- BaMgLaTaO6 (F-43m, No. 216): hybrid DFT (HSE06) lattice parameter a 8.034 Å, density 7.396 g/cm^3, ⟨d_NN⟩ 2.153 Å
- Hf3Ta2AlC2 (P3m1): hybrid DFT (HSE06) theoretical bandgap 0.00 eV
- CaCr2O(PO4)2 (Pnma, No. 62): r2SCAN+U density 3.57 g/cm^3, energy relative to competing phases -8 meV atom⁻¹
- C8H10ClN3O (P-1): r2SCAN+rVV10 shifted to the HSE06 gap n(0) 1.79, high-frequency dielectric constant ε_∞ 3.20, real refractive index (589 nm) 1.85, static electronic birefringence 0.449, refractive-index anisotropy at 589 nm 0.542, Abbe number V_d 15
- zincblende cadmium selenide (F-43m, No. 216): CHGNet 0.3.0 (machine-learned potential) K_0 50 GPa; vs experimental value: CdSe (wurtzite, P63mc): bulk modulus = 53 GPa
- Ba2LaIrO6 (P4_2/m, No. 84): DFT (r2SCAN) average volume per atom 15.8 Å^3/atom
- SrBi2O6 (P6_3/mcm, No. 193): DFT (r2SCAN) splitting of the top two valence bands 0.09 eV
- Sc4AuZnGa2 (R-3m, No. 166): DFT (r2SCAN) Zn-site V_zz -0.43 ×10²¹ V/m², EFG asymmetry parameter η at the Zn site 0.00, magnitude of the Zn quadrupole coupling constant 1.27 MHz, highest-frequency Zn NQR line 0.382 MHz, Ga-site V_zz -0.22 ×10²¹ V/m², EFG asymmetry parameter η at the Ga site 0.00